At the HSE06 hybrid DFT level, LiScMg2Sn2 in P-4m2 shows a computed direct gap Eg^dir of 1.69 eV.

At the rSCAN level, AuCu3-type ScGa₃ shows a mean atomic volume of 17 A^3/atom. Experiment gives it a volume of 17.17 Å³/atom (diffraction).

At the r2SCAN meta-GGA level, Cu₂O in Pn3̄m, No. 224 (at 4 GPa) shows a CBM effective mass of 0.93 mₑ. Measurements on Cu2O (Pn-3m) at ambient pressure find an electron mass of 0.96 m_e.

At the DFT (PBE) level, CrTiO₃F in Cc, No. 9 shows a crystal density of 4.30 g cm⁻³, a decomposition energy ΔEd (compound minus competing phases) of 24 meV per atom and an E_coh per atom of 5.97 eV/atom.